Computed values

At the MS0 level, Cs2Na2HfTe4 (space group C222) shows an E_f of -1.07 eV atom⁻¹. According to r²SCAN, orthorhombic ScY2N3 (space group Immm) has an E_f of -1.97 eV atom⁻¹. At the r²SCAN level, hexagonal GaNi3LaB (space group P6/mmm) shows an E_f of -0.49 eV atom⁻¹. At the GGA-PBEsol level, orthorhombic Cd2MgCaO4 (space group Cmmm) shows an E_f of -1.97 eV atom⁻¹. At the r2SCAN+SOC level, hexagonal AlRuTi4C2 (space group P-6m2) shows an E_f of -0.75 eV atom⁻¹. According to r2SCAN+rVV10, cubic FeCaSrBaS6 (space group F-43m) (remark: doubtful: it includes the strain energy of another functional's geometry) has an E_f of -1.37 eV atom⁻¹. At the r2SCAN0 level, hexagonal Co3YB2 (space group P6/mmm) shows an E_f of -0.27 eV atom⁻¹. According to SCAN, rhombohedral LuCaS2 (space group R-3m) (remark: doubtful: it includes the strain energy of another functional's geometry) has an E_f of -2.27 eV atom⁻¹. At the r2SCAN+U+rVV10 level, monoclinic Fe2HgRbCl8 (space group C2/m) shows an E_f of -1.14 eV atom⁻¹. At the r2SCAN+D3(BJ)-ATM level, C6H14N4O4S2 (space group P-1) shows an E_f of -0.44 eV atom⁻¹. At the r²SCAN level, monoclinic Ga3La5 (space group C2/m) shows an E_f of -0.52 eV atom⁻¹. At the r2SCAN+rVV10 level, trigonal Sn2Pb3GeTe6 (space group P-3m1) shows an E_f of -0.33 eV atom⁻¹. According to vdW-DF3-opt2, orthorhombic Ni3Nb (space group Pmmn) has an E_f of -0.33 eV atom⁻¹. When it is measured, the formation enthalpy is -130 kJ/mol (by calorimetry). According to r²SCAN, CaMg2Cu9 (space group R-3m) has an E_f of -0.12 eV atom⁻¹. At the r2SCAN+U level, monoclinic AlCuTlF6 (space group C2) shows an E_f of -2.78 eV atom⁻¹. According to SOGGA, monoclinic barium iridate (space group C2/m) (remark: doubtful: it includes the strain energy of another functional's geometry) has an E_f of -1.66 eV atom⁻¹. At the r²SCAN level, Cu2Ge2As3P (space group C2) shows an E_f of -0.04 eV atom⁻¹. According to r²SCAN, monoclinic Ta2S3 (space group P21/m) has an E_f of -1.15 eV atom⁻¹. According to r²SCAN, BaLaAg3 (space group Cmcm) has an E_f of -0.26 eV atom⁻¹. According to r²SCAN, triclinic Zn3Au6Ca (space group P1) has an E_f of -0.33 eV atom⁻¹. At the r2SCAN+rVV10 level, orthorhombic C6ON2S4F (space group Cmc21) shows an E_f of 0.00 eV atom⁻¹. According to r²SCAN, orthorhombic CdCa2Te3 (space group Immm) has an E_f of -1.38 eV atom⁻¹. According to r²SCAN, rhombohedral MgCuF6 (space group R-3) has an E_f of -2.19 eV atom⁻¹. At the r²SCAN level, orthorhombic IrY2Si3 (space group Fmmm) shows an E_f of -1.00 eV atom⁻¹.